Compound	Space group	System	Functional	Remark	Result	experiment
Sb2SiTe4	R-3m	-	HSE06	-	calculated least direct gap 0.45 eV; calculated band gap with spin-orbit coupling 0.10 eV	-
Y7Co2Se2	Imm2	-	r2SCAN	-	field gradient Vzz (Co) 5.93 ×10²¹ V/m²; field gradient's asymmetry (Co) 0.15; quadrupole coupling size (Co) 60.2 MHz; highest NQR line (Co) 12.9 MHz	-
Ni3Pt4Si	I4/mmm	-	r2SCAN	-	unscreened plasma energy of free electrons 5.06 eV; lowest plasmon 16.19 eV; plasmonic quality −ε1/ε2 at 633 nm 0.28; sunlight absorbed by an opaque piece 34 %; daylight through a 10 nm film 20 %; width of hyperbolic range 0.00 eV	-
Fe10Ga5Sn	Immm	-	PBEsol	-	formation energy -0.06 eV per atom	-
V2CrMn3	P4/mmm	-	r2SCAN	-	permittivity at 633 nm (ε1) 1.7; permittivity at 633 nm (ε2) 22	-
LiBO2	P3121	-	HSE06	-	calculated band gap 9.55 eV	LiBO2 (P21/c): optical gap = 7.56 eV (vacuum-UV transmission cutoff)
CsTlRhF6	P312	-	HSE06	-	calculated least direct gap 0.97 eV	-
CaInGa	P-6m2	-	r2SCAN	-	field gradient Vzz (In) 6.07 ×10²¹ V/m²; field gradient's asymmetry (In) 0.00; quadrupole coupling size (In) 113 MHz; highest NQR line (In) 18.9 MHz; field gradient Vzz (Ga) 2.76 ×10²¹ V/m²; field gradient's asymmetry (Ga) 0.00	-
Ti2Ir3In	P4/mmm	-	r2SCAN	-	reflectance (450 nm) 52 %; reflectance (550 nm) 52 %; reflectance (633 nm) 54 %; reflectance (650 nm) 55 %	-
MnNi2Rh	P4/mmm	-	r2SCAN	-	electrons per atom (filled shells, Mn 3d) 5.6; band centre from the Fermi level (filled shells, Mn 3d) -2.53 eV; electrons per atom (filled shells, Ni 3d) 8.8; band centre from the Fermi level (filled shells, Ni 3d) -1.91 eV; electrons per atom (filled shells, Rh 4d) 8.4; band centre from the Fermi level (filled shells, Rh 4d) -2.74 eV	-
4H-SiC	-	Mo(C) defect, on the 2b lattice site, (x, y, z) = (1/3, 2/3, 0.44)	HSE06	further charges may be stable	transition level above valence band (0/-1) 3.03 eV; transition level below conduction band (0/-1) 0.12 eV	-
Ni7Au2	P-62m	-	EAM (force field)	-	bulk modulus 135 GPa	-
film of AuSn (10-10) on CaIn2P2 (0001)	-	-	r2SCAN+rVV10	this method failed a lab check: work of separation	work of separation 1.49 J/m²	-
GaPSe4	C2221	-	r2SCAN+rVV10	-	volume 25.6 Å³ per atom	-
TaNi2	I4/mmm	-	r2SCAN	-	density of states within about 0.4 eV of the Fermi level 0.423 states/eV per atom; highest zone-centre vibration of the computed cell 258.0 cm⁻¹	-
ordered Ga0.75Al0.25P0.5As0.5	R3m	under biaxial strain of +2% in the (11-20) plane	PBEsol	doubtful	mean electronic relative permittivity 11.56; long-wavelength refractive index (mean over directions) 3.400	-
1T-PtSe2	P-3m1	-	rev-vdW-DF2	-	volume 20.6 Å³ per atom	volume = 20.18 Å³/atom (diffraction)
In2WO6	P42/mnm	-	r2SCAN	-	hole mass (in the ab plane) 2.1 m_e; hole mass (along c) 2.5 m_e	-
HfSeS/WTeSe van der Waals heterostructure	-	-	r2SCAN+rVV10	-	binding energy 15.52 meV/Å²; spacing 3.437 Å; interface dipole 0.046 eV	-
YRhAs	P-62m	-	r2SCAN	-	bulk modulus 134 GPa	-
YZr4N4	I4/m	(110) surface, ZrN-terminated, with N beneath	r2SCAN	-	work function 2.14 eV	-
BaCu2HfSe4	I222	-	r2SCAN+rVV10	-	field gradient Vzz (Se) 9.37 ×10²¹ V/m²; field gradient's asymmetry (Se) 0.25	-
Mg2RhIn3	R-3m	-	HSE06	-	volume 21.1 Å³ per atom	-
LiGdAg3Ir3(SO4)8	C2	(201) surface	r2SCAN	may be polar	surface energy 0.63 J/m²	-